Formula  Space group  Case  experiment  Functional  Remark  Result
AgBiZrS4  Imma  -  -  r2SCAN  -  electron mass (along b) 0.37 m_e; electron mass (along a) 0.43 m_e; electron mass (along c) 1.2 m_e
Ni3Ag  Pmm2  -  -  PBEsol+DMFT  -  largest lasting moment of a d shell in the paramagnet 0.415 μB; largest instantaneous moment of a d shell 1.028 μB; mass enhancement of the quasiparticles 2.734
Cu2Ge  Fm-3m  -  -  LDA  -  lowest optical phonon at the zone centre (negative if imaginary) 152.9 cm⁻¹
P4O7S  P-1  (011) surface  -  r2SCAN+rVV10  -  surface energy 0.2 J/m2
Zn3WN4  Pmn21  -  -  r2SCAN  without LO-TO splitting  top optical phonon 889 cm-1
Mg2ZnTeO6  R3  -  -  r2SCAN  -  electron Frohlich coupling 1.74; electron polaron binding 117 meV; electron polaron mass 0.53 m_e; hole Frohlich coupling 4.52; hole polaron binding 320 meV; hole polaron mass 9.2 m_e
KEuW2O8  C2/c  -  -  r2SCAN  -  elastic constant (C11) 123 GPa; elastic constant (C12) 55.1 GPa; elastic constant (C13) 70.7 GPa; elastic constant (C22) 155 GPa; elastic constant (C23) 81.9 GPa; elastic constant (C33) 156 GPa
Mg5SeS4  I4/mmm  -  -  r2SCAN  -  field gradient Vzz (Se) 1.06 ×10²¹ V/m²; field gradient's asymmetry (Se) 0.00
berlinite (AlPO4)  P3121  at 300 K  -  r2SCAN  -  median speed (heat carriers along the best direction) 2.7 km/s
C6H6KNaO7  P-1  -  -  r2SCAN+rVV10  -  field gradient Vzz (K) -1.48 ×10²¹ V/m²; field gradient's asymmetry (K) 0.70; quadrupole coupling size (K) 2.15 MHz; highest NQR line (K) 1.16 MHz; field gradient Vzz (Na) -0.70 ×10²¹ V/m²; field gradient's asymmetry (Na) 0.68
Ho3CuGeS7  P6_3  -  -  r2SCAN  -  nearest neighbours (Ge–S) 2.20 Å; nearest neighbours (Cu–S) 2.22 Å; nearest neighbours (Ho–S) 2.72 Å
Cs2KCr2Br7  I4/mmm  -  -  r2SCAN+U+rVV10  -  states at the Fermi level per eV per atom of its element (Cr 3d) 0.72; states at the Fermi level per eV per atom of its element (Br 4p) 0.071
Hf2Ir  I4/mmm  -  -  r2SCAN  -  phonon-limited resistivity at 300 K 18 μΩ cm
Ga3Al5O12  P1  temperature: 300  -  r2SCAN  -  lattice thermal conductivity along c at 300 K by the Boltzmann equation in r2SCAN 19.74 W/(m K)
BaTb2S4  Pnma  lanthanum replacing barium (LaBa)  -  HSE06  4f levels left out  transition level above valence band (+1/0) 2.55 eV; transition level below conduction band (+1/0) 0.03 eV
Mg2Pt3Al  Cmmm  -  -  r2SCAN  -  shear modulus 77.9 GPa; Young's modulus 200 GPa; Poisson ratio 0.29; density 12.1 g/cm³; hydrostatic bulk modulus 155 GPa; universal anisotropy index 0.29
Au3Ag2In3  C2/m  magnesium replacing indium (MgIn) (next to 4 Ag and 6 Au), 1 out of 9  -  PBEsol  -  density of states within about 0.4 eV of the Fermi level 0.280 states/eV per atom
Ca2Au3P  Pmm2  -  -  r2SCAN  -  energy of formation -0.8 eV/atom
Au2BiP2  Cmcm  -  -  r2SCAN  -  density 10.4 g/cm³
thortveitite-type indium germanate  C2/m  -  band gap 4.43 eV  G₀W₀@r2SCAN  -  least direct gap by G0W0 from r2SCAN 4.49 eV; excess of the least direct gap over the band gap by G0W0 from r2SCAN 0.00 eV
B2 LaAg  -  -  C44 20.9 GPa (270 K, elastic constant measurement)  r2SCAN0  -  elastic constant C33 89.0 GPa; elastic constant C44 24.3 GPa; elastic constant C66 24.3 GPa
KPuI6  R-3  -  -  r2SCAN+rVV10  -  electron mass (in the ab plane) 5.4 m_e; electron mass (along c) 6.4 m_e
tetradymite-type Sb2Te2Se  R-3m  -  bulk modulus 44 GPa (powder, high-pressure X-ray diffraction)  r2SCAN+rVV10  -  shear modulus 19.9 GPa; Young's modulus 49.3 GPa; Poisson ratio 0.24; density 6.18 g/cm³; hydrostatic bulk modulus 28.0 GPa; universal anisotropy index 1.7
Na2LiGaI4  I4/mmm  -  -  PBEsol  -  mean electron mass 0.25 m_e